Q: What does DFT-r2SCAN give for a random alloy of ZnSi(As$_{1-x}$P$_x$)$_2$ (x = 0.75) in I-42d, #122?
A: The volume is 19.5 A^3/atom.

Task: estimate the r²SCAN+D3(BJ) result for C$_4$N$_4$O$_4$Ge in P2$_1$/c, #14.
Answer: volume 14.0 A^3/atom

Q: What does EAM (force field) give for FeAu$_4$ in I4/mmm, #139?
A: The volume is 15.8 A^3/atom.

Task: estimate the DFT-r2SCAN result for Ti$_3$N$_3$F$_2$ in I4/mmm, #139.
Answer: volume 10.6 A^3/atom

Q: What does DFT-HSE06 give for RhSbSe in P213?
A: The volume is 19.7 A^3/atom.

Task: estimate the SOGGA result for Li$_2$MgZnSb$_2$ in P-4m2, #115.
Answer: volume 22.2 A^3/atom

Q: What does DFT-r2SCAN give for Pd$_3$Ge$_2$O$_5$ in P2/c, #13?
A: The volume is 11.1 A^3/atom.

Task: estimate the HSE06+D3 result for zinc-blende CuBr.
Answer: volume 22.2 A^3/atom
As measured, it has a volume of 23.09 Å³/atom (diffraction).

Task: estimate the r²SCAN+rVV10 result for Na$_3$LaY$_2$Se$_6$ in C2/m, #12.
Answer: volume 26.1 A^3/atom

Q: What does SevenNet-0 (machine-learned potential) give for GaAl$_2$P$_3$ in Cc, #9 (-1% uniaxial strain parallel to [100])?
A: The volume is 20.8 A^3/atom.

Task: estimate the DFT-PBEsol result for TaIr$_3$ in I4/mmm, #139.
Answer: volume 14.7 A^3/atom
Experiment gives TaIr3 (Pm-3m) a volume of 14.67 Å³/atom (diffraction).

Task: estimate the optB88-vdW result for La$_2$O$_2$(SO$_4$) in C2/c, #15.
Answer: volume 13.8 A^3/atom